Computed values

Within r²SCAN, AlTaNi$_2$ [P6$_3$/mmc] is found to have a CIE L* of 78, an a* coordinate in CIELAB color space of -5, a b* of -1 and a C*$_{ab}$ of 5.
Within GGA-PBEsol, tetragonal perovskite potassium niobate is found to have a volume of 12.8 Å3/atom. Measurements on KNbO3 (P4mm) find a volume of 12.98 Å³/atom (diffraction).
Na4LiCe3Se8 [R-3m] was studied in r2SCAN+rVV10, where its 5d-projected electron count per Ce site in the occupied bands equals 2.1, its 4f-projected electron count per Ce site in the occupied bands equals 1.0, its occupied Ce 4f band centre relative to E$_F$ equals -1.01 eV, its 4p-projected electron count per Se site in the occupied bands equals 4.7 and its occupied Se 4p band centre relative to E$_F$ equals -2.08 eV.
Within r2SCAN+rVV10, K3IBrCl [P21/m] is found to have a principal component of the electric field gradient at the iodine site of 1.66 ×10²¹ V/m², a η$_Q$(I) of 0.05, a magnitude of the I quadrupole coupling constant of 27.7 MHz, a highest nuclear quadrupole resonance frequency of iodine of 8.29 MHz, a principal component of the electric field gradient at the bromine site of 1.72 ×10²¹ V/m² and a η$_Q$(Br) of 0.83.
Zr2Au [C2/m] was studied in r²SCAN, where its Zr 4d contribution to N(E$_F$) in states per eV per Zr atom equals 0.46 and its Au 5d contribution to N(E$_F$) in states per eV per Au atom equals 0.049.
a (100)-oriented Sc$_4$AsSe$_3$ surface [I4/mmm] (5.4 Å film) was studied in GGA-PBEsol, where its surface energy γ equals 0.53 J/m^2.
Within r2SCAN+rVV10, C$_{12}$H$_{12}$NaO$_{12}$Y [C222$_1$] is found to have a calculated band gap E$_g$ of 3.04 eV.
CaCuP2 [Fmm2] was studied in r²SCAN, where its plasma frequency equals 3.50 eV, its Fermi-surface rms average of v$_F$ equals 4.51 ×10⁵ m/s, its bulk resistivity × electron mean free path equals 19.6 ×10⁻¹⁶ Ω m², its ħω_p,min equals 1.42 eV, its ω$_p$,max equals 4.45 eV and its resistivity–mean free path product along the best axis equals 13.6 ×10⁻¹⁶ Ω m².
copper selenate [C2/c] was studied in r2SCAN+U, where its Curie point T$_c$ equals 13 K, its MFA critical temperature T$_c$ equals 17 K, its paramagnetic Curie–Weiss temperature equals 17 K, its magnon band width equals 15 meV, its spin wave stiffness parameter D$_{sw}$ equals 32 meV Å² and its exchange stiffness constant equals 0.15 pJ/m.
Within r2SCAN+SOC, conduction electrons in Re$_2$BiO$_6$ [C2/c] (remark: The undoped crystal's own electrons and holes change the coefficient by 10 μV/K or more up to 10²¹ per cm³ at 300 K, up to 10²¹ at 600 K and up to 10²¹ at 900 K, and the second set's often at heavier doping and lower temperature too. Those values hang on the overlap, and on giving electrons and holes the same relaxation time. r2SCAN can close a real gap. HSE06 gives these bands no gap) is found to have a thermoelectric power at 900 K and a carrier density of 1e+18 cm⁻³ of -11 μV/K, a thermoelectric power at 900 K and a carrier density of 1e+19 cm⁻³ of -11 μV/K, a thermoelectric power at 900 K and a carrier density of 1e+20 cm⁻³ of -10 μV/K and a thermoelectric power at 900 K and a carrier density of 1e+21 cm⁻³ of -2 μV/K.
Within r2SCAN+rVV10, RhPSe [P2$_1$3] is found to have a net magnetization of 0.00 μ_B/atom.
Cu$_2$Fe$_3$VP$_6$O$_{24}$ [P1] was studied in r2SCAN+U, where its enthalpy of formation equals -2.10 eV atom⁻¹.